Calculated properties

- (010) PtNi$_{3}$Si$_{4}$ surface in P2$_{1}$/m, 6.8-Å-thick slab: r2SCAN+rVV10 (remark: doubtful: it includes the strain energy of another functional's geometry) specific surface energy 1.93 J m-2
- CuAgC$_{8}$P$_{6}$ in Cm: r2SCAN+D3(BJ) heat of formation 0.89 eV per atom
- Be2Ru in P63/mmc: PBEsol average DOS within approximately ±0.4 eV of the Fermi level 0.619 states/eV per atom
- layered perovskite K$_{2}$MgF$_{4}$, CB electrons: HSE06+SOC Seebeck coefficient (1e+18 cm⁻³ doping, 900 K) -562 uV/K, Seebeck coefficient (1e+19 cm⁻³ doping, 900 K) -365 uV/K, Seebeck coefficient (1e+20 cm⁻³ doping, 900 K) -179 uV/K
- AcAlO$_{3}$ in Pm$\bar{3}$m: r2SCAN atomic volume 11.5 Å3/atom
- SrPd$_{3}$Ag$_{2}$ in P6/mmm: r2SCAN interband part of Im ε(ω) at a photon energy of 3 eV 8.8, interband part of Im ε(ω) at a photon energy of 5 eV 3.5
- TaNiGa$_{2}$ in P4/mmm: r2SCAN density 11.08 g/cc, ⟨d$_{NN}$⟩ 2.710 Å, unit-cell parameter a 3.869 Å, cell parameter along the c axis 3.796 Å, mean distance between the nickel site and the 12 closest atoms 2.719 Å
- La2RhZn16 in R3m: r2SCAN ω$_{p}$ 3.13 eV, root-mean-square Fermi velocity 3.77 ×10⁵ m/s, product of resistivity and mean free path 20.8 ×10⁻¹⁶ Ω m², plasma frequency along the direction where it is lowest 3.04 eV, maximum plasma frequency 3.29 eV, electrical resistivity times electron mean free path (ρ·λ) for transport along the best axis 19.5 ×10⁻¹⁶ Ω m²
- Sr$_{4}$BiPO in I4mm: r2SCAN+rVV10 E$_{hull}$ 3 meV/atom, cohesive energy 4.16 eV per atom, density 4.96 g/cc, formation energy with SOC -1.762 eV per atom
- Sc$_{4}$Co$_{3}$ in R$\bar{3}$m, same cell size and shape as Sc$_{4}$Ir$_{3}$: r2SCAN average DOS within approximately ±0.2 eV of the Fermi level 0.734 states/eV per atom, Hill shear modulus 29.59 GPa, polycrystalline Young's modulus (Hill) 76.51 GPa, elastic modulus C$_{11}$ 104.7 GPa, elastic modulus C$_{12}$ 40.31 GPa, elastic modulus C$_{13}$ 48.63 GPa
- ordered GaSe$_{0.5}$S$_{0.5}$ in R3m, R3m ordering, 33% unlike pairs: PBEsol+D3(BJ) (remark: doubtful: it includes the strain energy of another functional's geometry) ΔE relative to the P2/m configuration 6.239 meV/atom
- (110) Co$_{2}$ZnGe surface in P4/mmm, 4.0-Å-thick slab: v2-sregTM average DOS within approximately ±0.2 eV of the Fermi level 0.777 states/eV per atom, spin polarization near the Fermi level -27.30 %, maximum site-projected spin moment 1.331 μ_B
- In3Al2NP4 in Cm, neutral In vacancy (next to 4 P), 30-atom cell, from the pure elements: r2SCAN formation enthalpy 4.28 eV
- I-42d MgGeP2(001) on P-4m2 AlGaAs2(001) [zincblende (100)]: HSE06 (remark: not checked against measurements) hole barrier from MgGeP$_{2}$ into AlGaAs$_{2}$ -0.40 eV, electron barrier from AlGaAs$_{2}$ into MgGeP$_{2}$ -0.09 eV
- Sr$_{5}$Ge$_{4}$ in Pnma: r2SCAN μ_0M_s 0.066 T, spin polarization at the Fermi level -10 %
- Ba$_{2}$Sr$_{2}$Ni$_{8}$V$_{8}$O$_{31}$F in P1, gap: own, wavelength: 800, thickness: 500: r2SCAN+U with independent particles and r2SCAN+U's gap, at long wavelengths n(0) (IPA) 2.24, independent-particle birefringence Δn in the long-wavelength limit 0.073
- (100) MgCo$_{2}$B$_{2}$ surface in I4/mmm, 3.4-Å-thick slab: AM05 average DOS within approximately ±0.2 eV of the Fermi level 0.719 states/eV per atom
- calcium ferrite-type SrIn$_{2}$O$_{4}$, In self-interstitial, under the most favorable growth conditions for the defect: r2SCAN with HSE06 band edges (remark: further charges may be stable) defect formation energy at the valence band maximum (q = +3) -2.55 eV, defect formation energy at the valence band maximum (q = +1) 2.81 eV
- Ag$_{2}$Au$_{6}$Sn in C2/m: r2SCAN atomic volume 18.1 Å3/atom
- MgWO$_{4}$ in Cmcm: HSE06+BSE binding energy of the lowest Q = 0 exciton 2.347 eV, energy of the first bright exciton 4.204 eV, refractive index at λ = 589 nm from the Bethe–Salpeter equation 1.873 [expt.: MgWO4 (P2/c): refractive index = 2.2027 (at 633 nm, greatest principal value, prism coupler)]
- ordered Mg$_{0.5}$Cd$_{0.5}$S in R3m, CB electrons: r2SCAN+SOC Seebeck coefficient (1e+18 cm⁻³ doping, 300 K) -301 uV/K, Seebeck coefficient (1e+19 cm⁻³ doping, 300 K) -127 uV/K, Seebeck coefficient (1e+20 cm⁻³ doping, 300 K) -34 uV/K
- KInSb in C2/m: HSE06 calculated minimum direct band gap 0.85 eV, calculated band gap including spin-orbit coupling 0.52 eV, calculated direct gap E$_{g}$,dir with spin-orbit coupling included 0.75 eV
- Na$_{3}$NpO$_{4}$ in Fmmm: r2SCAN specific heat capacity at constant volume c$_{V}$ (T = 298 K) 0.456 kJ/(kg K)
- MoO2ICl in Cc: r2SCAN+rVV10 shifted to the HSE06 gap calculated absorption onset relative to the band gap 0.02 eV, direct absorption onset at α = 10 μm⁻¹ 1.26 eV
- CdCN$_{2}$ (01$\bar{1}$2) (R$\bar{3}$m)/GaSb (100) (F$\bar{4}$3m) junction: r2SCAN+rVV10 work of interfacial separation 0.63 J m-2, minimum atom–atom distance between film and substrate 2.02 Å, interface dipole potential step ΔV -0.77 eV
- Sb4STe5 in C2/m: HLE16 calculated band gap 0.50 eV
- Mg2Si in Fm-3m, +3% biaxial strain in the (110) plane: PBEsol lowest zone-center optical phonon frequency (negative if imaginary) 228.9 cm-1
- TlCaAsI$_{6}$ in P312: r2SCAN+rVV10 heat of formation -0.82 eV per atom
- ordered BaTe$_{0.25}$Se$_{0.75}$ in Pmmm: r2SCAN+SOC intrinsic a-axis thermopower at 900 K -529 uV/K, S$_{b}$ (undoped, 900 K) -348 uV/K, intrinsic Seebeck coefficient along the c axis at 900 K -666 uV/K
- Hf$_{3}$MnIr$_{2}$ in Cmmm: r2SCAN net magnetization 0.00 μB per atom
- Ba$_{2}$SrIn$_{2}$As$_{4}$ in C2/m: GW (G0W0@r2SCAN) calculated band gap 0.85 eV
- CsSiBO4 in Pna21: HSE06 calculated band gap 7.17 eV